DFT-r2SCAN predicts that Ba₃In₂O₆ [I4/mmm] has a mass density of 6.41 g/cm3, an energy above the convex hull of competing phases of -16 meV per atom and a cohesive energy per atom of 4.95 eV/atom. DFT-r2SCAN predicts that LiBaTl₄ [Cmcm] has a DOS at E_F with SOC of 0.42 per eV per atom. DFT-PBEsol gives Ga₄SnBi₂Se [I4̄2m] a cell volume per atom of 29.1 Å^3/atom. DFT-HSE06 gives NdGdOs₂P₂O₂ [P4mm] (remark: 4f levels left out) a computed bandgap energy of 0.00 eV. DFT-r2SCAN gives ScMg₃In₄ [I4/mmm] a Drude plasma frequency of 5.55 eV, a v_F,rms of 8.24 ×10⁵ m/s, an interconnect figure of merit ρλ of 14.0 ×10⁻¹⁶ Ω m², an ω_p,min of 5.04 eV, an ω_p,max of 5.79 eV and a resistivity scaling figure of merit ρλ for the best axis of 13.2 ×10⁻¹⁶ Ω m². r²SCAN+rVV10 with HSE06 band edges predicts that indium monoselenide (0001) (P6₃/mmc) covered by rhombohedral calcium cyanamide (011̄2) has a valence band lineup (CaCN₂ measured from InSe) of 0.01 eV and a conduction band lineup (CaCN₂ measured from InSe) of 3.74 eV. r²SCAN+U+rVV10 gives Au₂VBr₆ [C2/c] a Drude plasma frequency of 0.67 eV, a v_F,rms of 1.26 ×10⁵ m/s, an interconnect figure of merit ρλ of 162 ×10⁻¹⁶ Ω m², an ω_p,min of 0.15 eV, an ω_p,max of 1.13 eV and a resistivity scaling figure of merit ρλ for the best axis of 61.7 ×10⁻¹⁶ Ω m². r²SCAN+SOC predicts that p-type conduction in Mg₂Pt₃O₈ [C2/m] has a thermopower S with 1e+18 carriers/cm³ at room temperature of 650 μV K⁻¹, a thermopower S with 1e+19 carriers/cm³ at room temperature of 453 μV K⁻¹, a thermopower S with 1e+20 carriers/cm³ at room temperature of 262 μV K⁻¹ and a thermopower S with 1e+21 carriers/cm³ at room temperature of 94 μV K⁻¹. DFT-r2SCAN gives PdSb₂ [Pnnm] (+2.4% uniaxial strain along [010]) a cell volume per atom of 24.2 Å^3/atom. In experiments on unstrained PdSb2 (Pa-3), the volume is 22.45 Å³/atom (diffraction). DFT-r2SCAN predicts that Nb₃Co₅B₂ [P4/mbm] has an E_f of -0.31 eV/atom. DFT-r2SCAN predicts that NiCuGaAl [F4̄3m] has a cell volume per atom of 12.3 Å^3/atom. DFT-r2SCAN gives MgMnZn₄ [F4̄3m] a bulk elastic modulus of 84 GPa.